Task: estimate the r2SCAN+U result for rhombohedral ZnMn2SnO6 (space group R3) (calculated at 300 K).
Answer: phonon frequency at 50% of cumulative κ_lat (grain size 100 nm) 81 cm-1 and phonon frequency at 90% of cumulative κ_lat (grain size 100 nm) 186 cm-1

Task: estimate the r2SCAN+rVV10 result for orthorhombic Ca3SbP (space group Pmmn).
Answer: elastic tensor component C11 92.7 GPa, elastic tensor component C12 21.1 GPa, elastic tensor component C13 42.4 GPa, elastic tensor component C22 80.2 GPa, elastic tensor component C23 20.9 GPa and elastic tensor component C33 72.9 GPa

Q: What does r2SCAN give for a neutral O vacancy in Mg3MoO6 (space group R3) (site 9b at 0.05 0.67 0.28, O-rich)?
A: The E_form is 5.18 eV.

Q: What does r2SCAN+U+rVV10 give for KPbMnBr6 (space group P-31c)?
A: The minimum manganese–bromine bond distance d_min is 2.69 angstrom, the minimum lead–bromine bond distance d_min is 2.87 angstrom and the minimum potassium–bromine bond distance d_min is 3.22 angstrom.

Q: What does r2SCAN give for spinel Sn3N4 (space group Fd-3m)?
A: The computed electronic band gap is 0.92 eV.
In experiments on Sn3N4 (Fd-3m), the band gap is 1.55 eV (γ, spinel).

Task: estimate the Stillinger-Weber (force field) result for CdZnSeTe (space group I212121) (at 6 GPa).
Answer: lowest Γ-point phonon frequency excluding acoustic modes (imaginary reported as negative) 94.07 cm-1

Task: estimate the r2SCAN result for orthorhombic NbCu (space group Cmcm).
Answer: EPC constant λ 0.767 and mean free path of electrons at 300 K 3.361 nm

Q: What does r2SCAN+rVV10 give for monoclinic La4GaTeS2 (space group P2/m)?
A: The mean net atomic charge of La from Bader analysis is 1.52 e, the mean net atomic charge of Ga from Bader analysis is -1.68 e, the mean net atomic charge of Te from Bader analysis is -1.38 e and the mean net atomic charge of S from Bader analysis is -1.51 e.

Task: estimate the HSE06 result for monoclinic PbV2O6 (space group C2/m).
Answer: computed electronic band gap 3.36 eV
Experimentally, PbV2O6 (Pnma) has a band gap of 2.6 eV.

Q: What does r2SCAN give for rhombohedral La2NiAl6Si4 (space group R-3m)?
A: The Fermi-level density of states is 0.22 per eV per atom.

Task: estimate the r2SCAN with spin–orbit coupling result for positive charge carriers (holes) in orthorhombic CuMgVO4 (space group Cmcm) (remark: The undoped crystal's own electrons and holes change the coefficient by 10 μV/K or more up to 10¹⁸ per cm³ at 900 K, and the second set's often at heavier doping and lower temperature too. Those values hang on the gap, and on giving electrons and holes the same relaxation time. r2SCAN usually makes a gap too narrow. HSE06 gives these bands a gap of 2.62 eV).
Answer: thermoelectric power at 600 K and a carrier density of 1e+18 cm⁻³ 836 μV/K, thermoelectric power at 600 K and a carrier density of 1e+19 cm⁻³ 638 μV/K, thermoelectric power at 600 K and a carrier density of 1e+20 cm⁻³ 440 μV/K and thermoelectric power at 600 K and a carrier density of 1e+21 cm⁻³ 241 μV/K

Task: estimate the r2SCAN with spin–orbit coupling result for n-type conduction in orthorhombic Mg3Nb2O8 (space group Cmce).
Answer: thermoelectric power at 600 K and a carrier density of 1e+18 cm⁻³ -774 μV/K, thermoelectric power at 600 K and a carrier density of 1e+19 cm⁻³ -575 μV/K, thermoelectric power at 600 K and a carrier density of 1e+20 cm⁻³ -378 μV/K and thermoelectric power at 600 K and a carrier density of 1e+21 cm⁻³ -188 μV/K